{"compound": "Ba2ScInS5", "space_group": "Cmc21", "method": "PBE", "mean atomic volume [Å3/atom]": 26.3}
{"compound": "RbMn2Cl6", "space_group": "P4/mmm", "method": "r2SCAN+U+rVV10", "mean atomic volume [Å3/atom]": 26.0}
{"compound": "Tm4IrHg3", "space_group": "P4/mmm", "method": "r2SCAN", "mean atomic volume [Å3/atom]": 22.6}
{"compound": "CaCd2", "space_group": "P63/mmc", "method": "r2SCAN", "mean atomic volume [Å3/atom]": 24.9}
{"compound": "body-centered cubic Nb", "system": "+1.5% biaxial strain in the (001) plane", "method": "MACE-MPA-0 (machine-learned potential)", "mean atomic volume [Å3/atom]": 18.5, "experiment": "unstrained Nb (Im-3m): volume 18.56 Å³/atom (diffraction)"}
{"compound": "B3PO3", "space_group": "R3", "method": "r2SCAN", "mean atomic volume [Å3/atom]": 13.6}
{"compound": "AgCoF3", "space_group": "R-3c", "method": "r2SCAN+U", "mean atomic volume [Å3/atom]": 12.5}
{"compound": "FrCsSn2I6", "space_group": "Fm-3m", "method": "r2SCAN+rVV10", "mean atomic volume [Å3/atom]": 46.8}
{"compound": "MgCl2", "space_group": "R-3m", "method": "PBE", "mean atomic volume [Å3/atom]": 26.4, "experiment": "MgCl2 (P-3m1): volume 22.68 Å³/atom (diffraction)"}
{"compound": "LuIn7", "space_group": "P4/mmm", "method": "r2SCAN", "mean atomic volume [Å3/atom]": 25.1}
{"compound": "Sc8Ru3Rh4", "space_group": "Pm-3m", "method": "r2SCAN", "mean atomic volume [Å3/atom]": 17.4}
{"compound": "Ag5AsS4Cl2", "space_group": "Amm2", "method": "r2SCAN+rVV10", "mean atomic volume [Å3/atom]": 21.6}